Calculated properties

crystal & symmetry & method & result & lab value \\
\hline
IrTe$_{2}$S$_{6}$ & C2/m, monoclinic & r²SCAN+rVV10 & shear modulus of elasticity 14.8 GPa; modulus of elasticity in tension 38.8 GPa; Poisson's ratio ν 0.31; density 5.18 g/cm^3; hydrostatic bulk modulus 27.4 GPa; universal anisotropic index 3.3 & - \\
CrMo2Te2Se4 & Pc & r²SCAN+rVV10 & shear modulus of elasticity 24.0 GPa; modulus of elasticity in tension 61.0 GPa; Poisson's ratio ν 0.27; density 6.76 g/cm^3; hydrostatic bulk modulus 35.4 GPa; universal anisotropic index 3.0 & - \\
ThRu2Ge2 & I4/mmm & r²SCAN & shear modulus of elasticity 78.3 GPa; modulus of elasticity in tension 203 GPa; Poisson's ratio ν 0.29; density 10.6 g/cm^3; hydrostatic bulk modulus 163 GPa; universal anisotropic index 0.24 & - \\
SrPdCuAl5 & Imm2 & r²SCAN & shear modulus of elasticity 56.6 GPa; modulus of elasticity in tension 139 GPa; Poisson's ratio ν 0.22; density 4.43 g/cm^3; hydrostatic bulk modulus 83.3 GPa; universal anisotropic index 0.08 & - \\
Ca3Sc2Si3O12 & Ia-3d & r²SCAN & shear modulus of elasticity 81 GPa; modulus of elasticity in tension 205 GPa & - \\
Rh$_{2}$CoTeO$_{8}$ & Cmmm, orthorhombic & r²SCAN+U & shear modulus of elasticity 88.9 GPa; modulus of elasticity in tension 232 GPa; Poisson's ratio ν 0.31; density 6.73 g/cm^3; hydrostatic bulk modulus 196 GPa; universal anisotropic index 3.7 & - \\
Y$_{2}$SrO$_{4}$ & Fd$\bar{3}$m, cubic & r²SCAN & shear modulus of elasticity 41.1 GPa; modulus of elasticity in tension 110 GPa; Poisson's ratio ν 0.34; density 4.68 g/cm^3; hydrostatic bulk modulus 116 GPa; universal anisotropic index 0.87 & Y2SrO4 (Pnma): shear modulus 64 GPa (polycrystal, 99% dense, ultrasonic pulse-echo), Young's modulus 162 GPa (polycrystal, 99% dense, ultrasonic pulse-echo), density 5.28 g/cm³ (polycrystal, 298 K, 98.8% dense, geometric measurement) \\
OsW$_{2}$B$_{2}$ & Pnnm, orthorhombic & r²SCAN & shear modulus of elasticity 170 GPa; modulus of elasticity in tension 442 GPa; Poisson's ratio ν 0.30; density 17.2 g/cm^3; hydrostatic bulk modulus 365 GPa; universal anisotropic index 0.67 & - \\
Cu$_{4}$SiP$_{10}$ & R3m, rhombohedral & r²SCAN & shear modulus of elasticity 63.8 GPa; modulus of elasticity in tension 153 GPa; Poisson's ratio ν 0.20; density 3.94 g/cm^3; hydrostatic bulk modulus 86.0 GPa; universal anisotropic index 0.46 & - \\
InAuPd$_{4}$ & C2/m, monoclinic & r²SCAN & shear modulus of elasticity 44.3 GPa; modulus of elasticity in tension 122 GPa; Poisson's ratio ν 0.38; density 12.7 g/cm^3; hydrostatic bulk modulus 164 GPa; universal anisotropic index 1.3 & - \\
Mg$_{3}$TeSe$_{2}$ & Cc, monoclinic & r²SCAN+rVV10 & shear modulus of elasticity 15.7 GPa; modulus of elasticity in tension 42.3 GPa; Poisson's ratio ν 0.35; density 3.51 g/cm^3; hydrostatic bulk modulus 46.2 GPa; universal anisotropic index 1.2 & - \\
NiLaGeSi$_{2}$ & I4mm, tetragonal & r²SCAN & shear modulus of elasticity 64.2 GPa; modulus of elasticity in tension 161 GPa; Poisson's ratio ν 0.25; density 6.16 g/cm^3; hydrostatic bulk modulus 108 GPa; universal anisotropic index 0.05 & - \\